We ran DFT (r2SCAN) on a monoclinic Sr₂Pd₂In₃(001) slab [C2/m] (7.0 Å thick film) and found that its E_vac − EF is 4.04 eV. When rhombohedral Ti₃NiS₆ [R3̄] (-1.5% [11̄00] uniaxial strain) is calculated with PBEsol+DMFT, the max. long-lived d moment (PM state) is 0.306 μB, the largest instantaneous d-shell magnetic moment is 1.504 μB and the quasiparticle mass enhancement factor m*/mb is 1.438. We ran r²SCAN+U on monoclinic Na₂Cu(SO₄)₂·6H₂O [P2₁/c] and found that its per-atom electron population of the occupied O(2p) states is 5.0 and its oxygen 2p band centre (filled states only, valence band top at zero) is -3.22 eV. When monoclinic Sr₄Bi₂O₉ [P2₁/c] is calculated with r²SCAN with HSE06 band edges, the p-type limit of EF − EV is 2.04 eV. When tetragonal ordered GaP₀.₂As₀.₈ [I4̄] is calculated with evGW0@PBEsol, the calculated VBM–CBM gap is 1.64 eV. As measured, GaP0.2As0.8 (alloy, F-43m) has a band gap of 1.67 eV (polycrystal, 1e+17 carriers per cm³, 300 K, direct, electroreflectance). When tetragonal SmMnSbO [P4/nmm] is calculated with DFT (r2SCAN) (remark: 4f levels left out; 4f moments left out), the pressure coefficient of the band gap dE_g/dP is -7.7 meV/GPa, the calculated band gap volume deformation potential is 0.53 eV, the calculated V(∂Eg^dir/∂V) is 0.91 eV, the logarithmic derivative of the magnetic moment with respect to volume is 0.32 and the bulk modulus under hydrostatic loading is 68.6 GPa. We ran DFT (r2SCAN) on trigonal Cu₃Ni₄Ge₂ [P3̄m1] and found that its ρ_calc is 9.222 g/cm^3, its average nearest-neighbor distance is 2.420 Å, its a-axis length is 3.983 Å, its c-axis length is 7.479 Å and its ⟨d⟩ from the Ni site to its 14 NNs is 2.618 Å. When NaCl-type GaN is calculated with hybrid DFT (HSE06), the calculated direct gap Eg,dir is 4.223 eV. In the lab, GaN (P63mc) shows a band gap of 3.34 eV.